Simulation summary

LAK gives SrZn2Sb2 (space group P-3m1, #164) (lattice fixed to that of CaZn2Sb2) (remark: doubtful: the gap is so narrow that the bands may be crossed or inverted) a theoretical band gap of 0.14 eV. Experimentally, unstrained SrZn2Sb2 (P-3m1) has a band gap of 0.27 eV (polycrystal, thermal gap from the Seebeck maximum). r²SCAN+rVV10 gives CsCl-type ScPt a density of 11.37 g/cm³, a cohesive energy of 6.46 eV/atom and a states at Fermi level of 0.54 per eV per atom.